formula & symmetry & system & method & calculated band gap [eV] & experimental value \\
\hline
Mg2BrI3 & Pm & - & HSE06+D3 & 4.56 & - \\
B19 MoIr & - & (001) in-plane biaxial strain of +1% & vdW-DF2 & 0.00 & unstrained MoIr (Pmma): band gap 0 eV (a metal, no gap) \\
In2SbP & I-42d & - & HSE06+D3 & 0.99 & - \\
Rb2Mo2O7 & Cmce & - & DFT-r2SCAN & 3.53 & - \\
Ba4OI6 & P63mc & - & r2SCAN+rVV10 & 4.42 & - \\
vacancy-ordered double perovskite Rb2PtCl6 & Fm-3m & (001) in-plane biaxial strain of +0.5% & DD-RSH-CAM & 4.97 & - \\
NaAg3Sc4S8 & R-3m & - & DFT-r2SCAN & 1.49 & - \\
Lu3Cu3SeS5 & P31m & - & r2SCAN+D4 & 1.58 & - \\
Nb3O7F & Cmm2 & - & DFT-HSE06 & 3.36 & Nb3O7F (Cmmm): band gap 3.39 eV (powder, UV-Vis diffuse reflectance) \\
ZrZnPN & R-3m & - & DFT-HSE06 & 0.61 & - \\
Ba2MgGe2O7 & P-421m & - & DFT-HSE06 & 5.56 & - \\
wakefieldite (YVO4) & - & - & DD-r2SCANH & 5.56 & band gap 3.8 eV \\
Rb2Zn3S4 & Ibam & - & DFT-HSE06 & 3.83 & - \\
Nb3In & P63/mmc & - & DFT-r2SCAN & 0.00 & Nb3In (Pm-3n): band gap 0 eV (a metal, no gap) \\
Be7C2N2 & P-4m2 & - & DFT-HSE06 & 2.77 & - \\
SiS2 & Pna21 & - & TPSS & 3.37 & - \\
C10H10F2O6 & P-1 & - & DFT-HSE06 & 6.09 & - \\
Sc3MgAu2 & Pmc21 & - & DFT-r2SCAN & 0.00 & - \\
La2Pt4Sn3Ge & P-4m2 & - & DFT-r2SCAN & 0.00 & - \\
β-GaN & - & - & GW (G0W0@r2SCAN) & 3.32 & band gap 3.28 eV (zincblende, 0 K) \\
Pd7Ag & Fm-3m & - & BEEF-vdW & 0.00 & - \\
NaSrCd2GeBi & P21/m & - & r2SCAN+rVV10 & 0.00 & - \\
Ra2CuTeO6 & I4/mmm & - & r2SCANh & 2.13 & - \\
AgPbBrCl2 & P21/m & - & r2SCAN+rVV10 & 2.52 & - \\
SrH2S2 & P-3m1 & - & DFT (LDA) & 2.96 & - \\
ZnSO4 & I-4 & - & DFT-r2SCAN & 5.33 & - \\
Cu3AgCd2Si2O4Te4 & C2 & - & DFT-HSE06 & 1.51 & - \\
Zn3Al2Se6 & R3 & - & DFT-PBEsol & 1.77 & - \\
YNiSb & P63mc & - & DFT-r2SCAN & 0.00 & - \\
A15 Ti3Ir & Pm-3n & +2% axial strain in the [001] direction & HSEsol & 0.00 & unstrained Ti3Ir (A15, Pm-3n): band gap 0 eV (a metal, no gap) \\
Cs2Y2NpSe6 & C2/m & - & DFT-HSE06 & 2.48 & - \\
Y6Ru5Zn & Immm & - & DFT-r2SCAN & 0.00 & - \\